DFT results

* NaAg3O4 (C2/m): HSE calculated E_gap 0.63 eV
* RbSbB2O6 (Pmn21): r²SCAN theoretical density 4.04 g/cc, decomposition energy ΔEd (compound minus competing phases) 25 meV/atom, E_coh per atom 5.46 eV per atom
* KYPt2As2 (P63/mmc): GGA-PBEsol ΔHf -0.85 eV per atom
* KMgAs (P4/nmm): r2SCAN+rVV10 calculated EP at the smallest direct gap 6.11 eV, calculated energy of the absorption threshold above the fundamental gap 0.10 eV
* KO3Br (R3m): GGA-PBEsol electron effective mass 0.65 m0
* PdNiGe (P4/nmm): PW91 electronic density of states near the Fermi level (within about 0.2 eV) 0.168 states/eV per atom
* TaIrPd2 (R-3m): r²SCAN mean atomic volume 15.1 Å³/atom
* half-Heusler ZrIrSb: r²SCAN theoretical density 10.61 g/cc, decomposition energy ΔEd (compound minus competing phases) -350 meV/atom, E_coh per atom 6.21 eV per atom
* B4P2O11 (Cm): r²SCAN ε∞ (r2SCAN) 1.99
* AuGaSSe (P-6m2), constrained to the InGaSSe lattice: HSE calculated E_gap 0.00 eV
* Ta2GaAg5 (P-4m2): GGA-PBEsol calculated E_gap 0.00 eV
* GdLu3S6 (P21/m): r2SCAN+rVV10 calculated smallest direct band-gap energy Eg,dir 1.21 eV
* Ta3Mo (P4/mmm), -0.75% (001) biaxial strain: EAM (force field) frequency of the lowest Γ-point optical mode (negative values denote imaginary frequencies) 85.70 cm^-1
* ordered LaAs0.25P0.75 (R-3m): r²SCAN theoretical density 5.28 g/cc, decomposition energy ΔEd (compound minus competing phases) 1 meV/atom, E_coh per atom 5.42 eV per atom
* silver antimony disulfide (AgSbS2) (Fd-3m): an optimally tuned hybrid (PBE-based, with a spin-orbit correction) excess of the minimum direct energy gap over Eg as predicted by the optimally tuned hybrid 0.88 eV
* K2MgZnP2 (Ibam): r2SCAN+rVV10 with independent particles and r2SCAN+rVV10's gap, where absorption reaches 1 per μm (remark: by direct transitions alone, 0.47 eV above the indirect gap) photon energy at which the absorption coefficient reaches 1 μm⁻¹ 2.08 eV
* WMo2Te6 (R3m): a calculation of effective masses (r2SCAN on HSE06+D3's structure, without spin-orbit coupling) (remark: or more) largest principal effective mass of holes 50 m0
* ordered Si3I3.5Br3.5 (P1): r2SCAN+D4 mean atomic volume 37.5 Å³/atom
* Mg3BN3 (P63/mmc): r²SCAN static εr 8.7
* B4AsN3 (P-43m): PET-MAD-S 1.6 (machine-learned potential) mean atomic volume 7.8 Å³/atom
* LiErS2 (P-3m1): rev-vdW-DF2 theoretical density 4.97 g/cc, decomposition energy ΔEd (compound minus competing phases) 51 meV/atom
* dipotassium peroxide (KO) (P63/mmc): GGA-PBEsol mean atomic volume 17.4 Å³/atom [lab value: KO (Cmce): volume 19.10 Å³/atom (diffraction)]
* ordered Rb0.2Li0.8F (I41/amd): r2SCAN0 ΔHf -3.13 eV per atom
* CaGd4O4(BO3)2 (P-1): r²SCAN calculated E_gap 4.31 eV
* K4NaAs2 (R-3m): r2SCAN+rVV10 theoretical density 2.42 g/cc, decomposition energy ΔEd (compound minus competing phases) 16 meV/atom, E_coh per atom 2.07 eV per atom
* TaWMoC2 (R3m): GGA-PBEsol frequency of the lowest Γ-point optical mode (negative values denote imaginary frequencies) 101.6 cm^-1
* NaNCO (R3m): GGA-PBE electron effective mass 0.66 m0
* L12 scandium trialuminide (Pm-3m), constrained to the ScGa3 lattice: GGA-PBE calculated E_gap 0.00 eV
* Co2Pt4Ga (C2/m): r²SCAN mean atomic volume 14.1 Å³/atom
* Mo3Ag (Pm-3m): GGA-PBEsol theoretical density 10.69 g/cc, mean nearest-neighbour distance 2.791 Å, cell length a 3.947 Å, mean distance d_avg of the 12 nearest atoms from the Ag site 2.791 Å
* CoAgAl3 (P3m1): PET-OMat-S (machine-learned potential) mean atomic volume 15.6 Å³/atom
* VMoN2 (Imm2): GGA-PBE ΔHf -0.80 eV per atom